Calculated properties

According to r2SCAN+U, BaMo(BO3)2 [P-1] has a largest spin moment within a sphere of 1.13 μB.

According to r2SCAN with HSE06 band edges, Pb-site Sb (Sb(Pb)) in Li₈PbO₆ (octalithium plumbate) [R-3] (defect formation energy minimized over growth conditions) (remark: further charges may be stable) has a formation energy with Fermi level at valence band top (charge +1) of -2.19 eV and a formation energy with Fermi level at valence band top (charge -1) of 5.26 eV.

According to HSE06 hybrid DFT, La₃Ga₅O₁₂ (lanthanum gallium garnet) [C2] has a net moment of 0.00 μB per atom.

At the r2SCAN0 level, BeAl₂O₄ (beryllium aluminum oxide) [Pnma] (at the r²SCAN equilibrium geometry) shows a computed least direct gap of 9.67 eV. As measured, it has a band gap of 9.0 eV (single crystal, 300 K, estimate from VUV reflection and luminescence excitation spectra).

According to r2SCAN meta-GGA, Nb₆Ir₇Al₁₆ [Fm-3m] has a mean Bader basin volume (Nb) of 16.6 Å³, a mean Bader basin volume (Ir) of 34.6 Å³ and a mean Bader basin volume (Al) of 6.2 Å³.

At the HSE06 hybrid DFT level, a chemically disordered alloy of LaV₀.₂₅Rh₀.₇₅O₃ [Pnma] shows a computed band gap of 1.68 eV.

According to r2SCAN+U, NaZnFe2(PO4)3 [P212121] has a mean Bader charge (Na) of 0.91 e, a mean Bader charge (Zn) of 1.43 e, a mean Bader charge (Fe) of 2.01 e, a mean Bader charge (P) of 3.89 e and a mean Bader charge (O) of -1.50 e.

According to r2SCAN+rVV10 with HSE06 band edges, the Cr₂AlC(0001)/In₂Si₂O₇(110) contact (remark: this method failed a lab check: a barrier's change between two metals on one substrate) has an electron barrier of 0.47 eV and a hole barrier of 4.31 eV.

At the r2SCAN+rVV10 level, AsTe₅ [Cmmm] shows a resistivity times mean free path along worst axis of 23.6 ×10⁻¹⁶ Ω m².

According to r2SCAN meta-GGA, Nb₄InC₃ [P6₃/mmc] has an elastic constant (C11) of 428 GPa, an elastic constant (C12) of 127 GPa, an elastic constant (C13) of 124 GPa, an elastic constant (C33) of 362 GPa and an elastic constant (C44) of 139 GPa.

At the r2SCAN meta-GGA level, La₂Ag₃Al₅ [Ibam] shows a mean interband ε2 from 800 to 2500 nm of 30.

At the r2SCAN meta-GGA level, Rh4CuZnGa2 [P4/mmm] shows a density of states within about 0.2 eV of the Fermi level of 0.547 states/eV per atom.

According to r2SCAN meta-GGA, Y2NiPdAl4 [Amm2] has a resistivity times mean free path along worst axis of 34.1 ×10⁻¹⁶ Ω m².

At the r2SCAN+U shifted to the HSE06 gap level, Fe₃OF₅ [Cmmm] shows a refractive index at 589 nm (along a) of 1.81, a refractive index at 589 nm (along b) of 1.79 and a refractive index at 589 nm (along c) of 1.97.

According to HSE06 hybrid DFT, the (101) surface of BaMg2Bi2 [I4/mmm] (ending in half a plane of Ba over Mg, from the bulk band edges) has a surface electron affinity of 2.12 eV.

According to r2SCAN+rVV10, Bi₂IrSe₄Cl [C2/m] has a layer thickness between outermost nuclei of 3.03 Å, a layer spacing in the crystal of 4.15 Å and a shortest contact between layers of 3.29 Å.

At the r2SCAN + spin-orbit coupling level, HfPtSi [Pnma] (remark: The undoped crystal's own electrons and holes change the coefficient by 10 μV/K or more up to 10²⁰ per cm³ at 300 K, up to 10²¹ at 600 K and up to 10²¹ at 900 K, and the second set's often at heavier doping and lower temperature too. Those values, of which some even have their sign reversed, hang on the overlap, and on giving electrons and holes the same relaxation time. HSE06 gives these bands no gap) shows a undoped conductivity over relaxation time (a, 300 K) of 14 ×10¹⁸ per Ω m s, a undoped conductivity over relaxation time (a, 600 K) of 17 ×10¹⁸ per Ω m s, a undoped conductivity over relaxation time (a, 900 K) of 21 ×10¹⁸ per Ω m s, a undoped conductivity over relaxation time (b, 300 K) of 26 ×10¹⁸ per Ω m s, a undoped conductivity over relaxation time (b, 600 K) of 33 ×10¹⁸ per Ω m s and a undoped conductivity over relaxation time (b, 900 K) of 42 ×10¹⁸ per Ω m s.

At the r2SCAN meta-GGA level, a Mg₅HgSi(112) slab [P4/mmm] shows a surface energy of 0.64 J/m².

At the HSE06 hybrid DFT level, Ga5P4Sb [Imm2] shows a computed band gap of 1.40 eV.

According to HSE06 with r2SCAN's spin-orbit shift, 1L-InSe/1L-MoSi₂N₄ has a computed lower sheet's gap of 2.396 eV and a computed upper sheet's gap of 2.388 eV.

According to r2SCAN + spin-orbit coupling, MgMn₂RuC [P4/mmm] has an orbital moments (spins along c, C) of -0.003 μB and an orbital moments (spins along a, C) of 0.001 μB.

At the r2SCAN meta-GGA level, Cu2InF6 [Pnnm] shows a bulk over shear modulus of 2.29, a longitudinal sound speed of 3.55 km/s, a transverse sound speed of 1.86 km/s, a mean sound speed of 2.08 km/s, a Debye temperature of 259 K and a minimum lattice thermal conductivity of 0.71 W/(m K).

According to r2SCAN+rVV10, amorphous Hf48Y20Al17La15 oxide (remark: a learned potential made the glass; this method failed its lab check; its conductivities tend to be low) has a Allen-Feldman thermal conductivity at 300 K of 0.814 W/(m K) and a thermal diffusivity at 300 K of 0.335 mm²/s.

According to r2SCAN+rVV10, Tl₈HgO₄ [C2/m] has an absorption of a small sphere in water (400 to 700 nm) of 13 μm²/μm³ and an absorption of a small sphere in water (700 to 1350 nm) of 3.8 μm²/μm³.